| compound | symmetry | case | theory | remark | result | experiment |
|---|---|---|---|---|---|---|
| Ni2Ga3 on 6H-SiC(000-1) | - | - | r²SCAN with HSE06 band edges | this method failed its lab check | electron Schottky barrier 1.30 eV; hole Schottky barrier 1.61 eV | - |
| Pd2Ag3 | P21/m | - | DFT-r2SCAN | - | absorptive part ε_2 of the interband dielectric function averaged from 800 to 2500 nm 30 | - |
| Cd2SSe | I-42d | - | DFT-PBEsol | - | lowest ω_opt(Γ) (< 0 if imaginary) 45.20 cm⁻¹ | - |
| amorphous Zr39Cu33Ti28 | - | - | DFT-r2SCAN | a learned potential made the glass; some cells are partly ordered | harmonic vibrational heat capacity per unit mass at 100 K 0.239 J g⁻¹ K⁻¹; harmonic vibrational heat capacity per unit mass at 150 K 0.294 J g⁻¹ K⁻¹; harmonic vibrational heat capacity per unit mass at 200 K 0.319 J g⁻¹ K⁻¹; harmonic vibrational heat capacity per unit mass at 250 K 0.331 J g⁻¹ K⁻¹; harmonic vibrational heat capacity per unit mass at 300 K 0.339 J g⁻¹ K⁻¹; harmonic vibrational heat capacity per unit mass at 400 K 0.346 J g⁻¹ K⁻¹ | - |
| a-SiO2/largely crystalline HfO2 with a dipole layer of mixed oxide, 75% Li plus 25% Sr | - | - | DFT-r2SCAN | a learned potential made the glass | threshold voltage shift -1.035 V; additional thickness 1.340 Å; energy per cation relative to the crystalline oxide -0.854 eV | - |
| Ir3RhY2P4 | P-4m2 | - | DFT-r2SCAN | - | D(E_F) 0.42 per eV per atom | - |
| C2H10MoN2O10S2 | C2/c | - | r²SCAN+U+rVV10 | - | second-order elastic constant C44 15.2 GPa; second-order elastic constant C55 20.8 GPa; second-order elastic constant C66 10.5 GPa; second-order elastic constant C15 -5.6 GPa; second-order elastic constant C25 3.4 GPa; second-order elastic constant C35 -1.4 GPa | - |
| ThCs2IBr5 | Cm | - | DFT-PBEsol | - | mean electronic dielectric constant ε_∞ 3.425; directionally averaged long-wavelength refractive index 1.851 | - |
| CuRuY2 | P4/mmm | - | DFT-r2SCAN | - | 4d orbital population per Y atom (occupied states) 2.1; normalized first moment of the occupied Y 4d projected density of states about E_F -2.11 eV; 4d orbital population per Ru atom (occupied states) 7.5; normalized first moment of the occupied Ru 4d projected density of states about E_F -1.87 eV; 3d orbital population per Cu atom (occupied states) 9.7; normalized first moment of the occupied Cu 3d projected density of states about E_F -3.16 eV | - |
| SnCoMnTi | F-43m | +3% biaxial strain in the (001) plane, other dimensions held | DFT-PBEsol | without LO-TO splitting | ω_max(Γ) 247 cm⁻¹ | - |
| CsFeS2O8 | P-3 | at 300 K | r²SCAN+U | - | median speed of heat-carrying phonons along the lowest-κ direction 1.5 km s⁻¹; median heat-carrier lifetime in the least thermally conductive direction 4.7 ps | - |
| Bi2Sr4N | I4/mmm | - | r²SCAN+rVV10 | - | ρλ along the worst axis 58.6 ×10⁻¹⁶ Ω m² | - |
| Al4Ag6Ca | P-6m2 | - | DFT-r2SCAN | - | V/N 19 Å^3/atom | - |
| In2CuAsS2 | I-4m2 | - | DFT-r2SCAN | - | unsigned quadrupole coupling constant (QCC) of In 58.5 MHz; highest In NQR frequency 9.01 MHz; electric field gradient V_zz at As 4.63 ×10²¹ V/m²; asymmetry parameter of the electric field gradient at As 0.00; unsigned quadrupole coupling constant (QCC) of As 34.9 MHz; highest As NQR frequency 17.4 MHz | - |
| GeSi7 | P-43m | - | DFT-HSE06 | - | HSE06 BTE lattice thermal conductivity κ_L in the best-conducting direction at 300 K 70.88 W m-1 K-1 | - |
| double perovskite YbSr2SbO6 | - | at 300 K | DFT-r2SCAN | - | heat-carrier mean free path (median) 30 nm; median group velocity of heat-carrying phonons 2.9 km s⁻¹; median phonon lifetime (heat-carrying modes) 10 ps | - |
| magnesium manganese(III) oxide (MgMn2O4) | Imma | - | r²SCAN+U | - | second-order elastic constant C11 287 GPa; second-order elastic constant C12 89.5 GPa; second-order elastic constant C13 120 GPa; second-order elastic constant C22 244 GPa; second-order elastic constant C23 143 GPa; second-order elastic constant C33 222 GPa | - |
| Os2Ti5 | R-3m | - | DFT-r2SCAN | - | average net Bader charge per Ti atom 0.95 e; average net Bader charge per Os atom -2.38 e | - |
| IrPd2Te6 | P-31m | - | r²SCAN+rVV10 | - | NN Ir–Te separation 2.65 Å; NN Pd–Te separation 2.71 Å | - |
| PtSr2TeO6 | C2/m | - | DFT-HSE06 | - | calculated band gap 3.2 eV | - |
| Al4GeS7 | Pmn21 | holes | HSE06+SOC | - | S (600 K, doping 1e+18 cm⁻³) 773 μV/K; S (600 K, doping 1e+19 cm⁻³) 574 μV/K; S (600 K, doping 1e+20 cm⁻³) 376 μV/K; S (600 K, doping 1e+21 cm⁻³) 172 μV/K | - |
| Al6MgSc5 | Immm | - | DFT-r2SCAN | - | NN Sc–Al separation 2.87 Å; NN Mg–Al separation 2.93 Å | - |
| Pt6TiSc | P4/mmm | - | DFT-r2SCAN | - | small-sphere absorption in water over the 400–700 nm range 7.1 μm²/μm³; small-sphere absorption in water over the 700–1350 nm range 2.7 μm²/μm³ | - |
| FeZnPb2O6 | R3 | +3% uniaxial strain along [0001], other dimensions held | DFT-HSE06 | - | calculated band gap 0.0 eV | - |
| Ga2IrSc2 | P4/mbm | - | DFT-r2SCAN | - | unscreened intraband plasma energy 3.82 eV; lowest unscreened intraband plasma energy over electric-field directions 2.22 eV; position of the lowest plasmon resonance 15.83 eV; solar absorptance of an opaque sample 46 %; luminous transmittance T_lum for a 10 nm thin film 23 %; hyperbolic bandwidth 0.00 eV | - |
| In2K2Si3GeO12 | P1 | - | DFT-r2SCAN | - | ω_max(Γ) of the simulation cell 1018 cm⁻¹; mixing enthalpy with respect to C2/c KInGe2O6 and C2/c KInSi2O6 2.738 meV per atom | - |
| HfZr2S6 | C2/m | - | r²SCAN+rVV10 | - | electric field gradient V_zz at Hf -1.96 ×10²¹ V/m²; asymmetry parameter of the electric field gradient at Hf 0.43; unsigned quadrupole coupling constant (QCC) of Hf 160 MHz; highest Hf NQR frequency 33.6 MHz; electric field gradient V_zz at Zr -0.61 ×10²¹ V/m²; asymmetry parameter of the electric field gradient at Zr 0.01 | - |
| BaAsS3 | P21/c | holes | HSE06+SOC | - | (PF/τ)_max (300 K) 16 ×10¹⁰ W/(m K² s); (PF/τ)_max (600 K) 20 ×10¹⁰ W/(m K² s); (PF/τ)_max (900 K) 19 ×10¹⁰ W/(m K² s) | - |
| (111)-oriented VHg2O3 surface | P-1 | - | DFT-r2SCAN | - | specific surface energy 0.3 J m-2 | - |
| millerite (nickel sulphide) | R3m | - | DFT-r2SCAN | - | shear modulus 64.3 GPa; Young's modulus (Y) 151 GPa; Poisson's coefficient ν 0.18; crystallographic density D_x 5.43 g/cm3; incompressibility K 77.6 GPa; elastic anisotropy index Aᵁ 0.35 | density = 5.25 g/cm³ (millerite), bulk modulus = 111 GPa (single crystal, single-crystal X-ray diffraction to 34.7 GPa) |
| MgAl2Se2S2 | R-3m | - | r²SCAN+rVV10 | - | rms displacement of S along c at 298 K 0.100 Å; rms displacement of S perpendicular to c at 298 K 0.103 Å | - |
| titanium tritelluride (TiTe3) | Cmcm | - | r²SCAN+rVV10 | - | electric field gradient V_zz at Ti 0.97 ×10²¹ V/m²; asymmetry parameter of the electric field gradient at Ti 0.16; unsigned quadrupole coupling constant (QCC) of Ti 5.78 MHz; highest Ti NQR frequency 1.23 MHz | - |